First-principles data

With r2SCAN+rVV10, we obtain for In$_2$Se$_3$ (P31m) (without spin polarization) a volume per atom of 26.9 Å3/atom. Experiment gives In2Se3 (R-3m) a volume of 27.85 Å³/atom (diffraction).
With DFT-HSE06, we obtain for YbPdAs (P-62m) (6 GPa) (remark: 4f levels left out) a theoretical bandgap of 0.00 eV.
Calculations on Tl$_3$Th$_2$PuTe$_6$ (C2/m) with DFT-HSE06 yield a theoretical bandgap of 0.00 eV.
Calculations on a single S ↔ Zn site swap in zinc-blende ZnS (F-43m) (charge: 0) with DFT-r2SCAN yield a formation energy of a close antisite pair of 7.51 eV.
With DFT-r2SCAN, we obtain for La$_2$TaPt$_3$Si$_4$ (P-4m2) an EFG V$_{zz}$ (La) of 2.73 ×10²¹ V/m², an EFG asymmetry (La) of 0.82, a La quadrupolar coupling magnitude of 13.6 MHz and a highest ν$_{NQR}$(La) of 2.70 MHz.
With DFT-r2SCAN, we obtain for Fe$_2$Rh$_3$Ir$_5$ (C2/m) an electronic DOS at the Fermi energy of 0.82 per eV per atom.
Calculations on Sr$_3$Au$_2$Ga$_9$ (Immm) with DFT-r2SCAN yield an ε′(633 nm) of -2.7 and an Im(ε) at 633 nm of 25.
With DFT-r2SCAN, we obtain for beta-PbO$_2$ (P4$_2$/mnm) (+1.5% equibiaxial strain in (110)) a lowest optical phonon frequency at Γ (imaginary shown as negative) of 68.95 cm⁻¹.
With DFT-r2SCAN, we obtain for Ti6RuRh5 (Immm) a L* (CIELAB colour) of 73, a colour parameter a* of 1, a CIELAB b* of -4 and a metric chroma C*$_{ab}$ of 4.
Calculations on ScPdPtCu (F-43m) with DFT-r2SCAN yield a L* (CIELAB colour) of 77, a colour parameter a* of 5, a CIELAB b* of 4 and a metric chroma C*$_{ab}$ of 6.
With r2SCAN with HSE06 band edges, we obtain for a Zr antisite on the La site in pyrochlore La$_2$Zr$_2$O$_7$ (remark: further charges may be stable) a (-/+) defect level above the top of the valence band of 4.41 eV, a (-/+) defect level below the bottom of the conduction band of 1.19 eV, a (3-/-) defect level above the top of the valence band of 4.63 eV and a (3-/-) defect level below the bottom of the conduction band of 0.97 eV.
Calculations on Rb$_4$Br$_2$IClF$_4$ (Amm2) with r2SCAN+SOC yield an E$_{form}$ of -2.01 eV/atom.
With r2SCAN+U, we obtain for MnAl$_2$GeO$_6$ (R3) a ρ$_{calc}$ of 4.95 g cm⁻³.
Calculations on Rb$_2$Co$_3$S$_4$ (Ibam) (temp. 300 K) with DFT-r2SCAN yield a phonon thermal conductivity along the a axis of 2.4 W/mK, a b-axis lattice thermal conductivity of 2.3 W/mK and a LTC along the c-axis of 1.5 W/mK.
Calculations on C$_{18}$H$_{36}$I$_{20}$N$_4$ (P-1) with r2SCAN+rVV10 yield a carbon 2p occupation number per atom of 2.9, a band center ε_2p − E$_{VBM}$ of occupied C states of -5.74 eV, a hydrogen 1s occupation number per atom of 0.7, a band center ε_1s − E$_{VBM}$ of occupied H states of -5.69 eV, a nitrogen 2p occupation number per atom of 2.7 and a band center ε_2p − E$_{VBM}$ of occupied N states of -6.00 eV.
Calculations on RhPd$_{12}$Ag$_3$ (P4/mmm) with DFT-r2SCAN yield a magnetic moment of 0.31 μB/atom.
With DFT-r2SCAN, we obtain for melt-quenched amorphous Si$_{0.74}$Y$_{0.21}$Ta$_{0.05}$O$_{1.92}$ (remark: a learned potential made the glass) an energy of formation per atom of -3.075 eV/atom.
With DFT-PBEsol, we obtain for Ti2PdNi3Al2 (P-4m2) (remark: without LO-TO splitting) a top zone-centre optical mode of 342 cm⁻¹.
Calculations on Ag$_3$Zn$_3$In (P6$_3$/m) with DFT-r2SCAN yield a wavelength of the reflectance dip of 650 nm and a R$_{min}$ at the reflectivity dip of 66 %.
Calculations on Ra$_2$La(CO$_3$)$_3$F (P2$_1$/m) with DFT-r2SCAN yield a distance to the convex hull of 1 meV per atom, an E$_{coh}$ per atom of 6.12 eV/atom, a ρ$_{calc}$ of 5.72 g cm⁻³ and an E$_{form}$ (SOC) of -2.605 eV/atom.
Calculations on C$_{12}$H$_{12}$Cl$_4$Cu$_2$N$_6$ (C2/c) with r2SCAN+rVV10 yield a second-order elastic constant C$_{44}$ of 5.7 GPa, a second-order elastic constant C$_{55}$ of 9.7 GPa, a second-order elastic constant C$_{66}$ of 11.2 GPa, a second-order elastic constant C$_{15}$ of 4.1 GPa, a second-order elastic constant C$_{25}$ of 3.6 GPa and a second-order elastic constant C$_{35}$ of 6.8 GPa.
Calculations on ScHf2Al2 (P4/mbm) with DFT-r2SCAN yield an electronic DOS at the Fermi energy of 0.88 per eV per atom.
With mTASK, we obtain for the (010) surface of CaNbBi2O8 (Cmmm) (10.7 Å film) a density of states N(E) averaged over approximately E$_F$ ± 0.2 eV of 0.142 states/eV per atom.
Calculations on NiCoP4O12 (C2/c) (at 300 K) with r2SCAN+U yield an a-axis κ$_{ph}$ within one 100 nm crystallite of 1.5 W/mK, a lattice thermal conductivity along the b axis within a single 100 nm grain of 1.7 W/mK and a lattice thermal conductivity along the c axis within a single 100 nm grain of 1.6 W/mK.
With PBEsol+DMFT at 600 K with a fixed double counting, paramagnetic, we obtain for Sc$_3$VFe$_5$ (R-3m) (double counting: fixed, bands: pbesol, kelvin: 600) a theoretical paramagnetic-phase band gap from dynamical mean-field theory of 0.0 eV, a DMFT mass renormalization of 2.14, a DMFT-calculated electronic heat capacity coefficient per f.u. of 109.0 mJ/(mol K²), a maximum persistent local magnetic moment along one axis in the paramagnetic state (DMFT) of 1.08 μ_B and a maximum root-mean-square z component of the instantaneous local moment in DMFT of 2.10 μ_B.
Calculations on CrNbO4 (I-4m2) with r2SCAN+U yield an ab-plane hole mass of 2.0 m0 and a hole effective mass along c of 3.7 m0.
Calculations on SrY$_2$Se$_4$ (Cmcm) with r2SCAN+rVV10 yield a B$_0$ of 59 GPa.
With DFT-HSE06, we obtain for K2Rh3S4 (Fmmm) a theoretical min. direct gap of 1.64 eV.
With DFT-HSE06, we obtain for Li$_2$ScBiTe$_4$ (P2/m) (lattice parameters set to Li$_2$YBiTe$_4$ values) a lowest optical phonon frequency at Γ (imaginary shown as negative) of 31.37 cm⁻¹.
With r2SCAN+rVV10, we obtain for GeVTe6 (C2/m) a distance to the convex hull of 30 meV per atom, an E$_{coh}$ per atom of 3.19 eV/atom, a ρ$_{calc}$ of 6.28 g cm⁻³ and an E$_{form}$ (SOC) of -0.187 eV/atom.
Calculations on C22H24CdCl2N8O2S2 (P-1) with r2SCAN+rVV10 yield a distance to the convex hull of 272 meV per atom, an E$_{coh}$ per atom of 4.70 eV/atom and a ρ$_{calc}$ of 1.83 g cm⁻³.
Calculations on Si5Se5S (Cm) with DFT-PBEsol yield an average Si-site bond length (6 nearest neighbors) of 2.614 Å.